DFT results

We ran r2SCAN on a (110)-oriented surface of tetragonal CsClF (I4/mmm) (9.0 Å film) and found that its surface electron affinity χ is 2.92 eV.

When monoclinic V2P3O10 (P21/m) is calculated with r2SCAN+U, the maximum integrated spin magnetization within an atomic sphere is 1.86 μ_B.

When triclinic C34H20F4O2 (P-1) is calculated with r2SCAN+rVV10, the E_hull is 255 meV atom⁻¹, the cohesive energy is 5.45 eV per atom and the D_calc is 1.54 g/cm^3.

We ran HSE06 on orthorhombic terbium manganite (remark: 4f levels left out) and found that its calculated Eg (direct) is 3.09 eV. Measurements on TbMnO3 (Pnma) find a smallest direct gap of 1.7 eV (single crystal, 295 K, ellipsometry).

We ran HSE06 on a (001)-oriented surface of triclinic Ni2SeTe2 (P-1) (5.0 Å film) and found that its calculated electronic band gap is 0.00 eV.

We ran r2SCAN on tetragonal ZnCd2Mg4Li14Si7Te28 (I-4) and found that its D_calc is 4.10 g/cm^3, its E_hull (compound itself excluded from the hull) is 2 meV atom⁻¹ and its cohesive energy is 3.00 eV per atom.

When a R-3 Mo3Te4(01-12)/Pmn21 AgCd2GaS4(100) stack is calculated with r2SCAN+rVV10 (remark: this method failed a lab check: work of separation), the work of separation per unit area is 0.293 J/m².

We ran r2SCAN on VFe14Ga (Cmmm) and found that its K0 is 166 GPa.

When triclinic Zn2La13 (P-1) is calculated with r2SCAN, the second-order elastic constant C24 is 0.2 GPa, the second-order elastic constant C25 is 1.6 GPa, the second-order elastic constant C26 is -0.5 GPa, the second-order elastic constant C34 is 1.6 GPa, the second-order elastic constant C35 is -7.0 GPa and the second-order elastic constant C36 is 1.2 GPa.

When monoclinic K3BAs2 (C2/c) is calculated with PET-MAD-S 1.6 (machine-learned potential), the volume per atom is 31.0 Å³ per atom.

We ran r2SCAN on DyMg (Pm-3m) and found that its partial DOS of Dy 5d states at EF per eV and Dy atom is 1.87.

We ran r2SCAN on orthorhombic Sn2In3Sr3 (Cmcm) and found that its average Sr Bader charge is 1.32 e, its average In Bader charge is -0.66 e and its average Sn Bader charge is -0.99 e.

When La2SbTe (R-3m) is calculated with r2SCAN+rVV10, the calculated electronic band gap is 0.00 eV.

We ran r2SCAN on orthorhombic SmSeO3Cl (Pnma) (at 300 K) and found that its median mean free path Λ of thermal energy carriers is 16 nm, its median vg (heat carriers) is 2.2 km s⁻¹ and its median lifetime of the phonons responsible for heat conduction is 6.3 ps.

We ran r2SCAN on GdRu4Sn6 (I-42m) and found that its density of states N(E) averaged over approximately EF ± 0.4 eV is 0.545 states/eV per atom, its spin polarization near EF is -0.76 % and its largest atomic spin magnetic moment is 6.819 μ_B.

We ran r2SCAN+rVV10 on CuGaI3Br (P1) and found that its frequency of the highest phonon mode is 254 cm-1, its highest Γ-point LO phonon wavenumber is 254 cm-1, its DOS-weighted average phonon frequency ωav is 107 cm-1, its Debye temperature from the mean lattice vibrational frequency is 206 K, its largest phonon band gap is 58 cm-1 and its zero-point energy (ZPE) is 19.9 meV atom⁻¹.